Simulation summary

We ran r²SCAN+rVV10 on Tl2Cr2TaSe6 in C2/m and found that its volume is 25.0 Å³ per atom.

We ran GFN1-xTB (tight binding) on moissanite-6H (silicon carbide) (+1% biaxial strain in the (10-10) plane) and found that its volume is 11.5 Å³ per atom. Experiment gives unstrained SiC (6-layer polytype, P63mc) a volume of 10.36 Å³/atom (diffraction).

We ran GGA-PBEsol on Cr3Cu7 in C2/m (remark: not the ground state) and found that its volume is 11.8 Å³ per atom.

We ran r²SCAN+rVV10 on Ba2CuAuAs2 in P-6m2 and found that its volume is 26.0 Å³ per atom.

We ran PBEsol+U on tetragonal BiOBr in P4/nmm and found that its volume is 21.0 Å³ per atom. Experiment gives BiOBr (P4/nmm) a volume of 20.64 Å³/atom (diffraction).

We ran r2SCAN meta-GGA on YNb3Fe8 in P3m1 and found that its volume is 14.4 Å³ per atom.

When Co(VO)2(PO4)2 in P21/c is calculated with r²SCAN+U, the volume is 11.4 Å³ per atom.

When Sn3HfS5Te3 in P3m1 is calculated with rev-vdW-DF2, the volume is 26.1 Å³ per atom.

We ran r2SCAN meta-GGA on TlAuI4 in C2/m (at 2 GPa) and found that its volume is 36.8 Å³ per atom.

We ran r2SCAN meta-GGA on a substitutionally disordered alloy of VxNb1−xPt2 (x = 0.25) in Immm and found that its volume is 15.5 Å³ per atom.

When NbRu in P4/mmm is calculated with r2SCAN meta-GGA, the volume is 15.8 Å³ per atom. In the lab, it shows a volume of 15.21 Å³/atom (diffraction).

When FeSnSe2O6 in P1 is calculated with r²SCAN+U+rVV10, the volume is 18.6 Å³ per atom.

We ran GGA-PBEsol on 5H-BaCrO3 in P-3m1 (remark: not the ground state) and found that its volume is 12.2 Å³ per atom.

When Tl2CuPSe4 in I-4 is calculated with r²SCAN+rVV10, the volume is 26.0 Å³ per atom.

When CdCaSe2 in P3m1 is calculated with r2SCAN meta-GGA, the volume is 27.7 Å³ per atom.

When cadmium germanium nitride (CdGeN2) in R-3m is calculated with r2SCAN meta-GGA, the volume is 16.3 Å³ per atom.